Computed values

alpha-copper indium diselenide by PET-MAD-S 1.6+D3(BJ) (machine-learned potential) => lattice thermal conductivity at 300 K, averaged over x, y and z 5.633 W/mK, κ_ph(300 K) perpendicular to the c axis 5.534 W/mK, c-axis lattice thermal conductivity at 300 K 5.831 W/mK, isotopically pure lattice thermal conductivity κ_pure at 300 K, averaged over x, y and z 5.668 W/mK; vs lab value: thermal conductivity = 5 W/(m K) (polycrystal, 295 K, less the electrons' part, laser flash), thermal conductivity = 3.7 W/(m K) (298 K), thermal conductivity = 0.086 W/(cm K) (chalcopyrite)
Al1 Ga2 N3 (P3m1, trigonal) by PET-MAD-S 1.6 (machine-learned potential) => lattice thermal conductivity at 300 K, averaged over x, y and z 136.5 W/mK, κ_ph(300 K) perpendicular to the c axis 150.7 W/mK, c-axis lattice thermal conductivity at 300 K 108.1 W/mK, isotopically pure lattice thermal conductivity κ_pure at 300 K, averaged over x, y and z 152.8 W/mK
Mg3 O4 Zn1 (P3m1, trigonal) by PET-OMAD-S (machine-learned potential) => lattice thermal conductivity at 300 K, averaged over x, y and z 37.08 W/mK, κ_ph(300 K) perpendicular to the c axis 46.46 W/mK, c-axis lattice thermal conductivity at 300 K 18.31 W/mK, isotopically pure lattice thermal conductivity κ_pure at 300 K, averaged over x, y and z 40.26 W/mK
BeZnTe2 (R3m), +1.5% biaxial strain in the (0001) plane by PET-OMAD-S (machine-learned potential) => lattice thermal conductivity at 300 K, averaged over x, y and z 20.36 W/mK, κ_ph(300 K) perpendicular to the c axis 21.37 W/mK, c-axis lattice thermal conductivity at 300 K 18.32 W/mK, isotopically pure lattice thermal conductivity κ_pure at 300 K, averaged over x, y and z 21.77 W/mK